At the DFT (PBEsol) level, Co₅Cu₃Ru (space group #119) shows a cell volume per atom of 13.3 Å³ per atom. At the DFT (r2SCAN) level, HfIn₃Sc₃Se₈ (space group #166) shows a cell volume per atom of 26.7 Å³ per atom. According to DFT (LDA), Zn₅S₂Se₂Te (space group #44) has a cell volume per atom of 21.5 Å³ per atom. At the r²SCAN+rVV10 level, ZrNp₂Rb₃Se₆ (space group #12) shows a cell volume per atom of 30.2 Å³ per atom. According to hybrid DFT (HSE06), Ga₃AgAs₂S₂ (space group #26) has a cell volume per atom of 22.5 Å³ per atom. At the DFT (r2SCAN) level, Pd₃Ag₃LiO₈ (space group #12) shows a cell volume per atom of 13.0 Å³ per atom. According to r²SCAN+rVV10, Sc₂I₂Br (space group #12) has a cell volume per atom of 32.3 Å³ per atom. According to DFT (r2SCAN), PtPd₂LaSi (space group #107) has a cell volume per atom of 18.7 Å³ per atom. According to DFT (PBEsol), Al3B5Sb5As3 (space group P3m1) has a cell volume per atom of 19.7 Å³ per atom. At the hybrid DFT (HSE06) level, NbTaZnO₆ (space group #60) shows a cell volume per atom of 11.3 Å³ per atom. At the DFT (PBEsol) level, InLaSeTe (space group #160) shows a cell volume per atom of 32.7 Å³ per atom. At the DFT (PBEsol) level, ZrTi5C6 (space group P4/mmm) shows a cell volume per atom of 10.4 Å³ per atom. At the DFT (LDA) level, RuHfY₄ (space group #123) shows a cell volume per atom of 24.8 Å³ per atom. According to MACE-MPA-0 (machine-learned potential), AlB₂N₂P (space group #156) has a cell volume per atom of 9.4 Å³ per atom. At the DFT (r2SCAN) level, Sc₆TeO₁₂ (space group #148) shows a cell volume per atom of 11.4 Å³ per atom. Experimentally, ZrNa2SiO5 (P21/c) has a volume of 12.52 Å³/atom (diffraction). At the DFT (r2SCAN) level, ZrNa₂SiO₅ (space group #14) shows a cell volume per atom of 12.6 Å³ per atom. According to hybrid DFT (HSE06), V6NiPt (space group Pm-3) has a cell volume per atom of 12.9 Å³ per atom. At the r²SCAN+rVV10 level, InBi₂Tl₃S₆ (space group #12) shows a cell volume per atom of 25.8 Å³ per atom. As measured, SnTe (Fm-3m) has a volume of 31.55 Å³/atom (diffraction). According to DFT (PBEsol), rock-salt SnTe has a cell volume per atom of 30.9 Å³ per atom. At the SG4 level, ordered Hg₀.₇₅Zn₀.₂₅Se (space group #160) shows a cell volume per atom of 27.3 Å³ per atom. At the DFT (r2SCAN) level, Mn₂SrP₄ (space group #139) shows a cell volume per atom of 18.0 Å³ per atom. At the r²SCAN+rVV10 level, AlGaRb₂F₆ (space group #225) shows a cell volume per atom of 15.7 Å³ per atom. According to DFT (PBEsol), URhIn (space group P-62m) (+1.5% biaxial strain in the (0001) plane) has a cell volume per atom of 20.2 Å³ per atom. At the r²SCAN+rVV10 level, CeCa₃Na₂Se₆ (space group #12) shows a cell volume per atom of 25.6 Å³ per atom.